Computed values

## SnHgS$_2$ (P-1), (001) surface, film 9.2 angstroms in thickness
DFT-HSE06 results
theoretical band gap: 0.6 eV

## Ni$_5$CuGa$_4$ (P4/mmm), (001) in-plane biaxial strain of -1.6%
DFT-PBEsol results
theoretical band gap: 0.0 eV

## C$_3$H$_6$N$_2$O (I4$_1$/a)
DFT-HSE06 results
theoretical band gap: 6.6 eV

## CdMg$_3$S$_4$ (Pmm2)
DFT-HSE06 results
theoretical band gap: 3.6 eV

## Mg2NiPdO6 (R3)
DFT-PBEsol results
theoretical band gap: 1.1 eV

## LiBaMoN$_3$ (Cmcm)
DFT-HSE06 results
theoretical band gap: 1.4 eV

## lithium lanthanum tetraphosphate (LiLaP$_4$O$_{12}$) (C2/c)
DFT-r2SCAN results
theoretical band gap: 6.2 eV

## Ca$_4$Ni$_3$In$_{16}$ (Pmm2)
DFT-r2SCAN results
theoretical band gap: 0.0 eV

## Gd$_3$AlS$_6$ (Cmc2$_1$)
DFT-HSE06 results
theoretical band gap: 3.1 eV

## α-cesium chloride (Pm-3m)
PBE+D3 results
theoretical band gap: 5.2 eV
measured: band gap 8.3 eV (CsCl type, mostly low-temperature values)

## TiNbSe (P4/nmm)
HSE06+D3(BJ) results
theoretical band gap: 0.0 eV

## BaSrAuGeSi$_2$ (Fmmm)
DFT-r2SCAN results
theoretical band gap: 0.0 eV

## strontium telluride (SrTe) (P6$_3$/mmc)
GW (G0W0@r2SCAN) results
theoretical band gap: 3.3 eV
measured: SrTe (Fm-3m): smallest direct gap 3.6 eV (optical spectroscopy)

## Li2TeF6 (P-31m), P-31m order with 67% unlike pairs
DFT-HSE06 results
theoretical band gap: 5.5 eV

## GeBi$_2$SeTe$_3$ (R3m)
DFT-HSE06 results
remark: doubtful
theoretical band gap: 0.3 eV

## NaHgZn2InTe5 (P212121)
DFT-HSE06 results
theoretical band gap: 1.4 eV

## Sr2SnSe5 (P21212), on the r2SCAN+rVV10 structure
mTASK results
theoretical band gap: 1.8 eV

## Cd8SeS3Te4 (C2), on the lattice of Hg8SeS3Te4
r2SCANh results
theoretical band gap: 1.6 eV

## Cs$_2$GaH$_4$F (P4/mmm), with the lattice vectors of Cs$_2$AlH$_4$F
DFT (LDA) results
theoretical band gap: 0.7 eV

## AlGaO$_3$ (C2/c), (001) in-plane biaxial strain of +1.6%
DFT-HSE06 results
theoretical band gap: 4.7 eV
measured: AlGaO3 (alloy, R-3c): band gap 6.45 eV (film, XPS energy-loss onset)

## tetragonal scheelite bismuth vanadate, under uniaxial strain of +1% in the [001] direction
GW (G0W0@r2SCAN) results
theoretical band gap: 3.5 eV

## TlSnSbBr$_6$ (P312), biaxially strained by -3.6% in the (0001) plane, cell otherwise fixed
DFT-HSE06 results
theoretical band gap: 2.4 eV

## ZnAl$_2$Se$_2$S$_2$ (P-4)
DFT-r2SCAN results
theoretical band gap: 3.1 eV

## LaSF (P4/nmm)
GW (G0W0@HSE06) results
theoretical band gap: 3.0 eV
measured: band gap 2.71 eV (powder, diffuse reflectance)

## In2AlGaS4 (P1), on the lattice of In2AlGaSe4
DFT-HSE06 results
theoretical band gap: 2.1 eV

## Sr$_3$RuO$_6$ (P2$_1$/c)
DFT-r2SCAN results
theoretical band gap: 0.0 eV

## guanajuatite (bismuth selenide), under +0.75% shear between [010] and [001]
DFT-HSE06 results
theoretical band gap: 1.5 eV
measured: unstrained Bi2Se3 (tetradymite, R-3m): band gap 0.27 eV (298 K)

## TeSe2 (R-3m)
DFT-HSE06 results
theoretical band gap: 0.4 eV

## SiGe (R-3m), (0001) in-plane biaxial strain of +0.75%
GFN1-xTB (tight binding) results
remark: doubtful: the gap is so narrow that the bands may be crossed or inverted
theoretical band gap: 0.0 eV
measured: Si0.5Ge0.5 (alloy, amorphous): optical gap 1.43 eV (film, hydrogenated a-Si,Ge:H, about 50 at.% Ge, magnetron sputtered, Tauc plot)

## Rh$_2$Ni$_3$, film, in (0001) orientation,, parent-cubic {111} orientation, thickness of about 10 Å, with replacement of the outermost nickel by cobalt
PBEsol+DMFT results
theoretical band gap: 0.0 eV

## Cs$_3$Pm$_2$BiSe$_6$ (C2/m)
DFT-HSE06 results
remark: 4f levels left out
theoretical band gap: 2.9 eV

## HgSnBi$_2$ (P4/mmm)
r2SCAN+rVV10 results
theoretical band gap: 0.0 eV